DFT results

PbSnMo (Ima2, no. 46)
functional: WC
remark: doubtful: it includes the strain energy of another functional's geometry
energy of mixing ΔE_mix (reference states: MoSn2 and MoPb2, both in space group I4/mcm): 12.59 meV atom⁻¹

Au2In2PbSb (R3m)
functional: HSE06
calculated band-gap energy: 0.00 eV

ScAuSi (Pnma)
functional: r²SCAN
average volume per atom: 17.4 Å^3/atom
measured: ScAuSi (P-6m2): volume 17.42 Å³/atom (diffraction)

ordered Ga0.2Al0.8As (R3m, no. 160)
functional: r²SCAN
average volume per atom: 22.9 Å^3/atom

Al3PdSc2 (R-3m, no. 166)
functional: r²SCAN
compression modulus: 110 GPa

C16H13ClO2 (P21)
functional: r2SCAN+rVV10 shifted to the HSE06 gap
long-wavelength refractive index: 1.90
high-frequency relative permittivity: 3.60
real part of the complex refractive index at 589 nm: 2.02
optical anisotropy Δn in the long-wavelength limit: 0.497
birefringence Δn at 589 nm: 0.661
Abbe number (νd): 8.1

Ir9MnV2 (P4/mmm, no. 123)
functional: PBEsol
remark: not the ground state
lowest zone-centre optic mode frequency (negative when imaginary): 86.61 cm⁻¹

orthorhombic NiSi (001)/rhombohedral Ga2O3 (01-12)
functional: r2SCAN+rVV10 with HSE06 band edges
remark: this method failed a lab check: a barrier's change between two metals on one substrate
barrier height ΦBn: 0.90 eV
barrier height ΦBp: 3.74 eV

ZnSc2(SeO3)4 (Pc)
functional: r²SCAN
average volume per atom: 15.2 Å^3/atom

InRu2Sc (P4/mmm, no. 123)
functional: r²SCAN
imaginary part of the interband dielectric function at 0.5 eV: 63
imaginary part of the interband dielectric function at 0.75 eV: 27
imaginary part of the interband dielectric function at 1 eV: 22
imaginary part of the interband dielectric function at 1.25 eV: 19
imaginary part of the interband dielectric function at 1.5 eV: 13
imaginary part of the interband dielectric function at 2 eV: 10

Ag2Ga2SeS3 (C2)
functional: r2SCAN+rVV10
total magnetic moment per atom: 0.00 μ_B/atom

tetragonal V5Si3 (101) on top of hexagonal AlN (10-10)
functional: r2SCAN+rVV10
remark: this method failed a lab check: work of separation
interface separation energy: 2.82 J m-2

WLi4O5 (P-1, no. 2)
functional: HSE06
high-frequency relative permittivity: 3.57
n: 1.89
double refraction: 0.087
normal-incidence reflectivity from ε∞: 0.095
optical polarizability: 9.75 Å³ per formula unit

IrFe2Nb (P4/mmm, no. 123)
functional: r²SCAN
reflection dip wavelength λ_dip: 420 nm
dip reflectance: 57 %

AgTaO2(SeO3) (Pbcm)
functional: r²SCAN
energy above the convex hull: 0.0 meV atom⁻¹
energy of cohesion: 5.18 eV/atom
calculated density: 6.49 g/cm3
ΔEf with SOC: -1.726 eV/atom

Au9Hf (C2/m, no. 12)
functional: r²SCAN
distance between nearest gold atoms: 2.86 angstrom
shortest Hf–Au bond length: 2.90 angstrom

Sc3C2 (R-3m, no. 166)
functional: r2SCAN+rVV10, with independent particles
film extinction coefficient at 365 nm: 1.81
thin-film refractive index (n) at λ = 365 nm: 2.16

CrMnRbF6 (P312, no. 149)
functional: r2SCAN+U
formation enthalpy: -3.05 eV/atom

Tl2ZrSe3 (P21/m)
functional: r2SCAN+rVV10
CBM effective mass: 1.00 mₑ

ZrZnBa2S5 (Cmc2_1, no. 36), mobile electrons
functional: r2SCAN with spin–orbit coupling
Seebeck coefficient at 900 K and a carrier concentration of 1e+18 cm⁻³: -617 μV/K
Seebeck coefficient at 900 K and a carrier concentration of 1e+19 cm⁻³: -424 μV/K
Seebeck coefficient at 900 K and a carrier concentration of 1e+20 cm⁻³: -228 μV/K
Seebeck coefficient at 900 K and a carrier concentration of 1e+21 cm⁻³: -57 μV/K

AlAs/InAlP (In content 50%) heterojunction on a (001) AlP0.625Sb0.375 substrate
functional: HSE06 with spin–orbit coupling
VBO (AlAs relative to In0.5Al0.5P): 0.212 eV
calculated energy gap of AlAs: 1.901 eV
calculated energy gap of In0.5Al0.5P: 2.098 eV

SnSiO4 (Cc)
functional: PBEsol
remark: doubtful
hole effective mass (harmonic mean over directions): 3.799 mₑ

HgGeSb2 (I-42d), (110) surface, 11.2 Å film
functional: r²SCAN
surface formation energy: 0.41 J m-2

rubidium oxalate (Pbam, no. 55)
functional: r²SCAN
phonon free energy at 50 K: 90 meV atom⁻¹
phonon free energy at 100 K: 86 meV atom⁻¹
phonon free energy at 200 K: 70 meV atom⁻¹
phonon free energy at 298 K: 47 meV atom⁻¹
phonon free energy at 600 K: -56 meV atom⁻¹
phonon free energy at 1000 K: -244 meV atom⁻¹